First-principles data

We ran DFT-r2SCAN on Cu1 Ga3 La1 in I4mm and found that its CV,m at 50 K is 44.5 J/(mol K), its CV,m at 100 K is 89.5 J/(mol K), its CV,m at 200 K is 114.0 J/(mol K), its CV,m at 298 K is 119.5 J/(mol K), its CV,m at 600 K is 123.5 J/(mol K) and its CV,m at 1000 K is 124.0 J/(mol K).

When Nb1 Sc1 Si1 in Pnma (double counting: fixed, bands: r2scan, kelvin: 600) is calculated with r2SCAN+DMFT at 600 K with a fixed double counting, the magnetic-ion character at the poorer band edge in DMFT, set to 0 if gapless or if a wide band determines the gap is 0.00 % and the electronic heat capacity coefficient by DMFT is 9.03 mJ/(mol K²).

When Cs2CrBrCl5 in Fmm2 is calculated with r2SCAN+U+rVV10, the ΔE_hull is 100 meV per atom, the density of states at the Fermi energy is 0.28 per eV per atom, the unrenormalised electronic heat capacity coefficient is 5.94 mJ/(mol K²) and the ρ is 3.65 g/cm^3.

When Ag1 Ir4 Te8 in F-43m is calculated with r2SCAN+rVV10, the ΔE_hull is 69 meV per atom, the cohesive energy per atom is 4.37 eV atom⁻¹, the density of states at the Fermi energy is 0.52 per eV per atom, the unrenormalised electronic heat capacity coefficient is 16.1 mJ/(mol K²), the ρ is 9.13 g/cm^3 and the ΔHf (incl. SOC) is -0.248 eV atom⁻¹.

We ran DFT-r2SCAN on Mn1 N4 Sr1 Y2 in Cmcm and found that its ΔE_hull is 65 meV per atom, its cohesive energy per atom is 5.39 eV atom⁻¹, its density of states at the Fermi energy is 0.11 per eV per atom, its unrenormalised electronic heat capacity coefficient is 2.08 mJ/(mol K²) and its ρ is 5.29 g/cm^3.

When As2 C1 Hf4 N1 in P-3m1 is calculated with DFT-r2SCAN, the ΔE_hull is 95 meV per atom, the cohesive energy per atom is 6.71 eV atom⁻¹, the density of states at the Fermi energy is 0.32 per eV per atom, the unrenormalised electronic heat capacity coefficient is 6.08 mJ/(mol K²), the ρ is 11.89 g/cm^3 and the ΔHf (incl. SOC) is -1.263 eV atom⁻¹.

We ran r2SCAN+rVV10 on Np2 Pd1 Rb1 Se4 in Cmcm and found that its cohesive energy per atom is 4.76 eV atom⁻¹, its density of states at the Fermi energy is 0.38 per eV per atom, its unrenormalised electronic heat capacity coefficient is 7.20 mJ/(mol K²), its ρ is 7.50 g/cm^3 and its ΔHf (incl. SOC) is -1.481 eV atom⁻¹.

We ran DFT-r2SCAN on CoTi4Se8 in C2/m and found that its ΔE_hull is 0.0 meV per atom, its cohesive energy per atom is 4.56 eV atom⁻¹, its density of states at the Fermi energy is 0.35 per eV per atom, its unrenormalised electronic heat capacity coefficient is 10.7 mJ/(mol K²) and its ρ is 5.51 g/cm^3.

When Al1 Cd1 Cl4 in P-1 is calculated with r2SCAN+rVV10, the vibrational contribution to the entropy at 50 K is 43.2 J/(mol K), the vibrational contribution to the entropy at 100 K is 96.0 J/(mol K), the vibrational contribution to the entropy at 200 K is 172.2 J/(mol K), the vibrational contribution to the entropy at 298 K is 223.8 J/(mol K), the vibrational contribution to the entropy at 600 K is 322.8 J/(mol K) and the vibrational contribution to the entropy at 1000 K is 397.8 J/(mol K).

We ran r2SCAN+U on Ni1 O6 Pb1 Sr3 in R-3c and found that its vibrational contribution to the entropy at 50 K is 18 J/(mol K), its vibrational contribution to the entropy at 100 K is 70 J/(mol K), its vibrational contribution to the entropy at 200 K is 180 J/(mol K), its vibrational contribution to the entropy at 298 K is 267 J/(mol K), its vibrational contribution to the entropy at 600 K is 443 J/(mol K) and its vibrational contribution to the entropy at 1000 K is 580 J/(mol K).

We ran r2SCAN+rVV10 on C5H5ClCuN2O3 in C2/c and found that its vibrational contribution to the entropy at 50 K is 24 J/(mol K), its vibrational contribution to the entropy at 100 K is 68 J/(mol K), its vibrational contribution to the entropy at 200 K is 151 J/(mol K), its vibrational contribution to the entropy at 298 K is 221 J/(mol K), its vibrational contribution to the entropy at 600 K is 393 J/(mol K) and its vibrational contribution to the entropy at 1000 K is 556 J/(mol K).

When Ta2 V3 in Fmmm (at 8 GPa) is calculated with PBEsol+DMFT, the γel is 18.645 mJ/(mol K²).

We ran r2SCAN+U on K2Fe(SO4)2·2H2O in P-1 and found that its CV,m at 50 K is 66 J/(mol K), its CV,m at 100 K is 146 J/(mol K), its CV,m at 200 K is 236 J/(mol K), its CV,m at 298 K is 291 J/(mol K), its CV,m at 600 K is 378 J/(mol K) and its CV,m at 1000 K is 418 J/(mol K).

We ran PBEsol+DMFT on MnP-type NiSi in Pnma and found that its γel is 1.178 mJ/(mol K²). In experiments on NiSi (Pnma), the Sommerfeld coefficient is 1.73 mJ/(mol K²).

When Pa1 Rb4 Te8 U3 in R-3m is calculated with r2SCAN+rVV10, the ΔE_hull is 9 meV per atom, the cohesive energy per atom is 4.23 eV atom⁻¹, the density of states at the Fermi energy is 0.26 per eV per atom, the unrenormalised electronic heat capacity coefficient is 9.9 mJ/(mol K²), the ρ is 6.28 g/cm^3 and the ΔHf (incl. SOC) is -1.188 eV atom⁻¹.

When Ba2PrSbO6 in R-3 is calculated with DFT-r2SCAN, the vibrational contribution to the entropy at 50 K is 29 J/(mol K), the vibrational contribution to the entropy at 100 K is 88 J/(mol K), the vibrational contribution to the entropy at 200 K is 189 J/(mol K), the vibrational contribution to the entropy at 298 K is 265 J/(mol K), the vibrational contribution to the entropy at 600 K is 422 J/(mol K) and the vibrational contribution to the entropy at 1000 K is 545 J/(mol K).

We ran DFT-r2SCAN on O1 P3 S4 Sc8 in R-3m and found that its ΔE_hull is 89 meV per atom, its cohesive energy per atom is 5.62 eV atom⁻¹, its density of states at the Fermi energy is 0.38 per eV per atom, its unrenormalised electronic heat capacity coefficient is 14.2 mJ/(mol K²) and its ρ is 3.57 g/cm^3.

When SiO2 in P21/c is calculated with DFT-r2SCAN, the vibrational contribution to the entropy at 50 K is 3.9 J/(mol K), the vibrational contribution to the entropy at 100 K is 11.7 J/(mol K), the vibrational contribution to the entropy at 200 K is 28.2 J/(mol K), the vibrational contribution to the entropy at 298 K is 43.5 J/(mol K), the vibrational contribution to the entropy at 600 K is 81.0 J/(mol K) and the vibrational contribution to the entropy at 1000 K is 114.9 J/(mol K). In experiments on SiO2 (phase not stated), the standard entropy is 43.5 J/(mol K) (298 K).

When Ge5 Ni3 Sc2 in Cmc21 is calculated with PBEsol+DMFT at 600 K with a fixed double counting, the magnetic-ion character at the poorer band edge in DMFT, set to 0 if gapless or if a wide band determines the gap is 0.00 % and the electronic heat capacity coefficient by DMFT is 10.8 mJ/(mol K²).

We ran a learned potential, quasi-harmonic to first order, at constant pressure, on a structure that the potential relaxed and DFT didn't on ZrNb2O6 in P21/c and found that its constant-pressure heat capacity at 300 K from a machine-learning potential is 171.9 J/(mol K).

We ran DFT-r2SCAN on Zr3Fe2Si4 in C2/m and found that its ΔE_hull is 44 meV per atom, its cohesive energy per atom is 5.71 eV atom⁻¹, its density of states at the Fermi energy is 0.43 per eV per atom, its unrenormalised electronic heat capacity coefficient is 9.18 mJ/(mol K²) and its ρ is 5.89 g/cm^3.

When Co4 Ir2 Mo1 W1 in Amm2 ((001) plane strained biaxially by -0.5%) is calculated with PBEsol+DMFT, the γel is 26.200 mJ/(mol K²).

When Ag1 Au2 In2 Mg5 in P4/mbm is calculated with DFT-r2SCAN, the ΔE_hull is 76 meV per atom, the cohesive energy per atom is 2.59 eV atom⁻¹, the density of states at the Fermi energy is 0.32 per eV per atom, the unrenormalised electronic heat capacity coefficient is 7.6 mJ/(mol K²), the ρ is 6.78 g/cm^3 and the ΔHf (incl. SOC) is -0.294 eV atom⁻¹.

When Ni1 P2 W1 in P63/mmc is calculated with PBEsol+DMFT, the γel is 2.456 mJ/(mol K²).